Task: estimate the r2SCAN+rVV10 result for In3AlTe4 [Pmn21, orthorhombic].
Answer: occupation n_5s per In atom 1.6, mean energy of the filled indium 5s states measured from the Fermi level -4.28 eV, occupation n_5p per In atom 1.4, occupation n_3p per Al atom 1.8, occupation n_5s per Te atom 1.7 and mean energy of the filled tellurium 5s states measured from the Fermi level -11.58 eV

Q: What does DFT-r2SCAN give for AgZn [Cmcm]?
A: The ΔH_f is -0.04 eV atom⁻¹.
In the lab, AgZn (Pm-3m) shows a formation enthalpy of -13 kJ/mol.